Simulation summary

Ce2CdO2Se2 (P4_2/nmc)
functional: r2SCAN
cohesive energy: 5.39 eV/atom
density: 6.40 g/cm³

ordered CuTe0.5Se0.5 (R3m)
functional: r2SCAN
states at Fermi level with spin-orbit coupling: 0.78 per eV per atom

HfRuAl (P-62m)
functional: r2SCAN
plasma frequency: 3.41 eV
rms Fermi velocity: 3.35 ×10⁵ m/s
resistivity times mean free path: 15.4 ×10⁻¹⁶ Ω m²
lowest plasma frequency: 3.27 eV
highest plasma frequency: 3.68 eV
resistivity times mean free path along best axis: 13.4 ×10⁻¹⁶ Ω m²

MgZnSnO4 (Cm)
functional: AM05
mean electron mass: 0.28 m_e

ScPd6Si2 (P-62m)
functional: r2SCAN
density of states within about 0.2 eV of the Fermi level: 0.213 states/eV per atom
shear modulus (Hill average): 36.37 GPa
Young's modulus (Hill average): 101.4 GPa
elastic constant C11: 225.5 GPa
elastic constant C12: 181.9 GPa
elastic constant C13: 130.9 GPa

hexagonal MoTe2 (0001) on a rhombohedral Sb2Te3 (0001) substrate
functional: r²SCAN+rVV10 with HSE06 band edges
valence offset (film less substrate): -0.527 eV
conduction offset (film less substrate): 0.470 eV

Sr2Bi2Se5 (P-3m1)
functional: HSE06
calculated least direct gap: 1.24 eV
calculated band gap with spin-orbit coupling: 0.59 eV
calculated least direct gap with spin-orbit coupling: 0.59 eV

GdPd2Ga (Pnma)
functional: r2SCAN
remark: the magnetic order is undecided
largest atomic moment: 7.10 μB
magnetisation: 1.16 T
size of the spin polarisation at Fermi level: 2 %
lead of parallel spins over the best other order: 0.0 meV per magnetic atom

amorphous In53Al30Ga11Si6 oxide
functional: r²SCAN+rVV10
remark: a learned potential made the glass
electronic dielectric constant: 3.71
static dielectric constant: 13.3

Y4SiSe2 (Cmcm)
functional: r²SCAN+rVV10
field gradient Vzz (Si): 3.70 ×10²¹ V/m²
field gradient's asymmetry (Si): 0.80
field gradient Vzz (Se): -2.50 ×10²¹ V/m²
field gradient's asymmetry (Se): 0.10

AuInSnSe3 (Cmcm)
functional: HSE06 with spin–orbit coupling
undoped Seebeck coefficient (a, 300 K): -550 μV/K
undoped Seebeck coefficient (a, 600 K): -258 μV/K
undoped Seebeck coefficient (a, 900 K): -147 μV/K
undoped Seebeck coefficient (b, 300 K): 612 μV/K
undoped Seebeck coefficient (b, 600 K): 238 μV/K
undoped Seebeck coefficient (b, 900 K): 151 μV/K

hexagonal Laves phase YOs2
functional: HSEsol
net moment: 0.10 μB/atom

monoclinic Al2O3 (100) deposited on fcc Al (100)
functional: r²SCAN+rVV10
remark: an idealized interface; this method failed its lab check
inverse interface capacitance with relaxed ions: 2.6 m²/F
added equivalent oxide thickness with relaxed ions: 0.9 Å

Si2ON2 (Cmc2_1), Ga_Si center
functional: HSE06
remark: further charges may be stable
transition level above valence band (+1/0): 0.01 eV
transition level below conduction band (+1/0): 6.58 eV
transition level above valence band (0/-1): 0.78 eV
transition level below conduction band (0/-1): 5.81 eV

InVO4 (Cmcm)
functional: r²SCAN+rVV10
volume: 13.3 Å³/atom
expt.: volume 13.53 Å³/atom (diffraction)

Ba2Ta4Se3S5 (Pm)
functional: r²SCAN+rVV10
bulk modulus: 79 GPa

VS3 (P2_1/m)
functional: r²SCAN+rVV10
remark: without LO-TO splitting
top optical phonon: 603 cm-1

hcp Tl (10-10) deposited on hexagonal WSe2 (0001)
functional: r²SCAN+rVV10
remark: this method failed a lab check: work of separation
work of separation: 0.401 J/m²

K3SH (Pm-3m)
functional: PET-OMat-S (machine-learned potential)
volume: 26.5 Å³/atom

η-AlF3
functional: r2SCAN
static permittivity: 3.5
expt.: AlF3 (R-3c): static permittivity 6

perovskite KTaO3, +2% biaxial strain in the (110) plane, other dimensions held
functional: LDA
remark: doubtful
hole mass (harmonic mean over directions): 1.443 m_e

Bi6SnSe10 (R-3m)
functional: r²SCAN+rVV10
field gradient Vzz (Sn): -0.035 ×10²¹ V/m²
field gradient's asymmetry (Sn): 0.00

bcc Na (110) deposited on hexagonal Mg (0001), fit 3
functional: r²SCAN+rVV10
work of separation: 0.756 J/m²
shortest distance across: 3.13 Å
contact potential: -0.856 eV

anti-bixbyite Mg3N2, Ga_Mg center, 1 in 24
functional: HSE06
calculated widest gap near the Fermi level: 2.447 eV
calculated gap between filled and empty levels: 0.000 eV
expt.: undoped Mg3N2 (Ia-3): band gap 2.8 eV

Mn6CoRu (Cmmm)
functional: r2SCAN
states at the Fermi level per eV per atom of its element (Mn 3d): 0.28
states at the Fermi level per eV per atom of its element (Co 3d): 0.12
states at the Fermi level per eV per atom of its element (Ru 4d): 0.19

La4PdTe3 (Cmmm)
functional: r²SCAN+rVV10
absorption of a small sphere in water (400 to 700 nm): 13 μm²/μm³
absorption of a small sphere in water (700 to 1350 nm): 15 μm²/μm³

monoclinic Bi2Te2O5(TeO3)2
functional: r2SCAN
energy above hull: 0.0 meV/atom
cohesive energy: 3.81 eV/atom
density: 6.90 g/cm³
formation energy with spin-orbit coupling: -1.099 eV/atom
expt.: Bi2Te2O5(TeO3)2 (chekhovichite, P21): density 6.88 g/cm³ (measured specific gravity)

ScZn3GaO6 (R3m)
functional: PET-MAD-S 1.6+D3(BJ) (machine-learned potential)
lowest optical phonon at the zone centre (negative if imaginary): 59.49 cm⁻¹
mean lattice thermal conductivity at 300 K: 19.47 W/(m K)
lattice thermal conductivity across the c axis at 300 K: 23.94 W/(m K)
lattice thermal conductivity along the c axis at 300 K: 10.53 W/(m K)
mean lattice thermal conductivity at 300 K with a single isotope of each element: 20.44 W/(m K)

HfVN2 (P-6)
functional: PBEsol
bulk modulus: 287 GPa

Ta2Be3Al (P63/mmc)
functional: r2SCAN
unscreened plasma energy of free electrons: 3.26 eV
least unscreened plasma energy over polarisations: 2.56 eV
lowest plasmon: 20.52 eV
sunlight absorbed by an opaque piece: 44 %
daylight through a 10 nm film: 22 %
width of hyperbolic range: 0.00 eV

MgY2Sc (P4/mmm)
functional: r2SCAN
volume: 28.6 Å³/atom

Ba3Mn2ZrO9 (P6_3/mmc), at 600 K
functional: r²SCAN+U
lattice thermal conductivity (a): 3.0 W/(m K)
lattice thermal conductivity (b): 3.0 W/(m K)
lattice thermal conductivity (c): 3.3 W/(m K)